Computed values

r2SCAN predicts that cubic perovskite BaNbO3 (space group Pm-3m) (at 300 K) (remark: metallic, and in good metals electrons carry most of the heat; the lattice part leaves out scattering by electrons, so may be too high) has a Wiedemann–Franz electronic thermal conductivity at 300 K of 74 W/mK, a κph of 12 W/mK, a monoisotopic lattice thermal conductivity of 12 W/mK, a lattice thermal conductivity κL for 100 nm grains of 7.6 W/mK, a phononic thermal diffusivity of 4.8 mm²/s, a volumetric heat capacity at constant volume of 2.45 MJ/(m³ K) and a heat-capacity-weighted anharmonic phonon linewidth as a percentage of frequency of 1.3. r2SCAN gives Zr4RhSi (space group I422) (remark: metallic, and in good metals electrons carry most of the heat) a κe at 300 K (Wiedemann–Franz, PBEsol) of 7.5 W/mK, a bulk modulus divided by modulus of rigidity of 3.60, a longitudinal wave velocity of 5.08 km/s, a transverse elastic wave velocity vt of 2.29 km/s, a Debye sound velocity vD of 2.58 km/s, a Debye temperature (ΘD) of 285 K and a minimum lattice contribution to the thermal conductivity of 0.74 W/mK. r2SCAN predicts that SrIrP (space group P2_13) (remark: metallic, and in good metals electrons carry most of the heat) has a Wiedemann–Franz electronic thermal conductivity at 300 K of 18 W/mK, a bulk modulus divided by modulus of rigidity of 3.06, a longitudinal wave velocity of 4.38 km/s, a transverse elastic wave velocity vt of 2.09 km/s, a Debye sound velocity vD of 2.35 km/s, a Debye temperature (ΘD) of 253 K and a minimum lattice contribution to the thermal conductivity of 0.62 W/mK. r2SCAN gives Ru2Al3 (space group I4/mmm) (temperature: 300 K) (remark: metallic, and in good metals electrons carry most of the heat; the lattice part leaves out scattering by electrons, so may be too high) a Wiedemann–Franz electronic thermal conductivity at 300 K of 87 W/mK, a κph of 16 W/mK, a monoisotopic lattice thermal conductivity of 17 W/mK, a lattice thermal conductivity κL for 100 nm grains of 9.5 W/mK, a phononic thermal diffusivity of 6.2 mm²/s, a volumetric heat capacity at constant volume of 2.66 MJ/(m³ K) and a heat-capacity-weighted anharmonic phonon linewidth as a percentage of frequency of 0.72. r2SCAN predicts that BaMg2ZnGa (space group I4mm) (remark: metallic, and in good metals electrons carry most of the heat) has a Wiedemann–Franz electronic thermal conductivity at 300 K of 26 W/mK, a bulk modulus divided by modulus of rigidity of 1.66, a longitudinal wave velocity of 4.08 km/s, a transverse elastic wave velocity vt of 2.36 km/s, a Debye sound velocity vD of 2.62 km/s, a Debye temperature (ΘD) of 264 K and a minimum lattice contribution to the thermal conductivity of 0.56 W/mK. In the lab, CuS2 (Pa-3) shows a Debye temperature of 388 K (calorimetric, low-temperature specific heat). r2SCAN predicts that CuS2 (space group Pnnm) (remark: metallic, and in good metals electrons carry most of the heat) has a Wiedemann–Franz electronic thermal conductivity at 300 K of 34 W/mK, a bulk modulus divided by modulus of rigidity of 2.49, a longitudinal wave velocity of 5.55 km/s, a transverse elastic wave velocity vt of 2.84 km/s, a Debye sound velocity vD of 3.18 km/s, a Debye temperature (ΘD) of 373 K and a minimum lattice contribution to the thermal conductivity of 0.97 W/mK. r2SCAN gives LiRuGa2 (space group Fm-3m) (remark: metallic, and in good metals electrons carry most of the heat) a Wiedemann–Franz electronic thermal conductivity at 300 K of 32 W/mK, a bulk modulus divided by modulus of rigidity of 2.86, a longitudinal wave velocity of 5.05 km/s, a transverse elastic wave velocity vt of 2.47 km/s, a Debye sound velocity vD of 2.77 km/s, a Debye temperature (ΘD) of 346 K and a minimum lattice contribution to the thermal conductivity of 0.98 W/mK. r2SCAN predicts that ordered Hf0.5Zr0.5N (space group R-3m) (remark: metallic, and in good metals electrons carry most of the heat) has a Wiedemann–Franz electronic thermal conductivity at 300 K of 39 W/mK, a bulk modulus divided by modulus of rigidity of 1.67, a longitudinal wave velocity of 6.82 km/s, a transverse elastic wave velocity vt of 3.93 km/s, a Debye sound velocity vD of 4.36 km/s, a Debye temperature (ΘD) of 570 K and a minimum lattice contribution to the thermal conductivity of 1.6 W/mK.